F6MoRh in Fm-3m was studied in DFT-r2SCAN, where its maximum atomic magnetic moment μ_max equals 1.96 μ_B, its spontaneous magnetization equals 0.08 T and its abs(P(EF)) equals 100 %. Within r²SCAN+D3, Mg2O(OH)2 in P-3m1 is found to have a crystal density of 2.81 g cm⁻³ and an energy relative to competing phases of 27 meV/atom. Hf3O8Sn in Amm2 ([001] axis strained by +1.5%, remaining dimensions unchanged) was studied in DFT-PBE, where its average nearest-neighbor distance equals 2.046 Å, its shortest Sn nearest-neighbour distance equals 2.046 Å and its maximum first-shell Sn–neighbour separation r_max equals 2.082 Å. Ba3PbSe4 in Pm-3m was studied in DFT (LDA), where its bulk modulus B0 equals 47 GPa. Within r²SCAN+U, Al3FeO6 in Cm is found to have a computed band-gap energy of 2.87 eV. Within DFT-r2SCAN, K2O9Ta2W in P3m1 is found to have a crystal density of 6.94 g cm⁻³, an energy relative to competing phases of 39 meV/atom and a cohesive energy of 6.39 eV per atom. BBr2KO3Zn2 in R32 was studied in DFT-r2SCAN, where its crystal density equals 3.19 g cm⁻³, its energy relative to competing phases equals -10 meV/atom and its cohesive energy equals 4.28 eV per atom. In2Se4Zn in I-4 was studied in r²SCAN+rVV10, where its electron Fröhlich coupling constant α equals 0.42, its large electron polaron binding energy equals 10.6 meV, its hole Fröhlich coupling constant α equals 0.85, its hole Fröhlich polaron binding energy E_pol equals 21.9 meV, its mode-averaged longitudinal polar-optical phonon energy equals 25 meV and its static relative permittivity εs entering the polaron model equals 10.2. Within DFT-r2SCAN, Si2Tc2Th in I4/mmm is found to have a net spin moment of 0.00 μB/atom. Measurements on unstrained NTi (Fm-3m) find a volume of 9.51 Å³/atom (diffraction). rock-salt NTi in Fm-3m (+2% strain applied along the [111] axis) was studied in MEAM (force field), where its mean atomic volume equals 9.6 A^3/atom. Within r²SCAN+rVV10, BCdLiSe3 in P2_1 is found to have a net spin moment of 0.00 μB/atom. Within DFT-r2SCAN, CsCrTe2 in I-4m2 (remark: the magnetic order is undecided) is found to have a maximum atomic magnetic moment μ_max of 3.33 μ_B, a spontaneous magnetization of 0.23 T, an abs(P(EF)) of 100 % and a magnetic energy difference ΔE = E_other − EFM (lowest-energy other order) of 3 meV per magnetic atom. As measured, CsNiF3 (phase not stated) has a saturation moment per atom of 0.12 μB (4.2 K, not the form ordering near 2.7 K). Within r²SCAN+U, CsNiF3 in Pm-3m is found to have a net spin moment of 0.00 μB/atom. A nanosheet of GeS2Sb2Te2 in R3m (2-layer stack) was studied in DFT (LDA), where its cleaving energy equals 0.72 J/m2. Within r²SCAN+U+rVV10, K2MnCl4 in I4/mmm is found to have a crystal density of 2.38 g cm⁻³ and an energy relative to competing phases of 20 meV/atom. ClF3K4 in Pm-3m was studied in DFT-PBEsol, where its computed band-gap energy equals 5.51 eV. Within DFT-r2SCAN, Rb2KO(NO2) in I4cm is found to have a crystal density of 3.04 g cm⁻³ and a cohesive energy of 3.28 eV per atom. Y2HgH2 in I4/mmm was studied in DFT-r2SCAN, where its net spin moment equals 0.00 μB/atom. Within r²SCAN+rVV10, CaN5Na3O7W4 in P1 is found to have a mean atomic volume of 11.6 A^3/atom. rock-salt CHf in Fm-3m (+4.5% shear deformation between [001] and [110]) was studied in DFT-r2SCAN, where its D(E) averaged from about 0.2 eV below to about 0.2 eV above EF equals 0.127 states/eV per atom, its unscreened plasma energy averaged over polarisation directions equals 3.668 eV, its direction-averaged ρλ equals 27.57 10⁻¹⁶ Ω m², its E_strain equals 14.69 meV/atom and its τ equals 8.375 GPa. CoFeO4Rb2 in Pc was studied in r²SCAN+U, where its crystal density equals 4.31 g cm⁻³ and its energy relative to competing phases equals 5 meV/atom. MnSO3·H2O in C2 was studied in r²SCAN+U, where its computed Eg (direct) equals 4.75 eV. AlCl5Mn in C2/c was studied in r²SCAN+U, where its maximum atomic magnetic moment μ_max equals 4.43 μ_B, its spontaneous magnetization equals 0.00 T and its magnetic energy difference ΔE = E_other − EFM (lowest-energy other order) equals -13 meV per magnetic atom. Within DFT-HSE06, Be2Br2F3K in P321 is found to have a formation energy from the elements of -2.62 eV per atom. AlB2-type B2Nb was studied in DFT-PBEsol, where its in-plane ρ0 × λ (⊥ c) equals 6.187 10⁻¹⁶ Ω m² and its ρ × λ parallel to the c axis equals 5.822 10⁻¹⁶ Ω m². Within r²SCAN+U, ilmenite-type MnNiO3 in R-3 is found to have an electron density-of-states effective mass of 11.57 m₀, a minimum energy separation to the next conduction band for states near the CBM of 0.06 eV, a minimum directional electron effective mass of 3.92 m₀, a largest principal value of the conduction-band effective mass tensor of 4.49 m₀, a CB to CB+1 separation ΔE at the CBM k-point of 0.38 eV and a hole density-of-states effective mass of 7.14 m₀. In the lab, HgBrCl (phase not stated) shows a density of 5.72 g/cm³. Within r²SCAN+rVV10, HgBrCl in Pnma is found to have a crystal density of 6.06 g cm⁻³, an energy relative to competing phases of 9 meV/atom and a cohesive energy of 1.86 eV per atom. Within r²SCAN+rVV10, AlSe3Y in Pm is found to have a formation energy from the elements of -1.57 eV per atom. Within DFT-PBE, HfCo3B2 in P6/mmm is found to have a computed band-gap energy of 0.00 eV. Hg2I6Mn in P4_2/nmc was studied in r²SCAN+U+rVV10, where its formation energy from the elements equals -0.48 eV per atom. Within r²SCAN+rVV10, Al3LaNi2 in P6/mmm is found to have a formation energy from the elements of -0.58 eV per atom. Within DFT-PBEsol, AlN2Sc in P-4m2 (biaxially strained by -1.6% in the (001) plane) is found to have a frequency of the lowest Γ-point optical mode (negative values denote imaginary frequencies) of 258.7 cm^-1.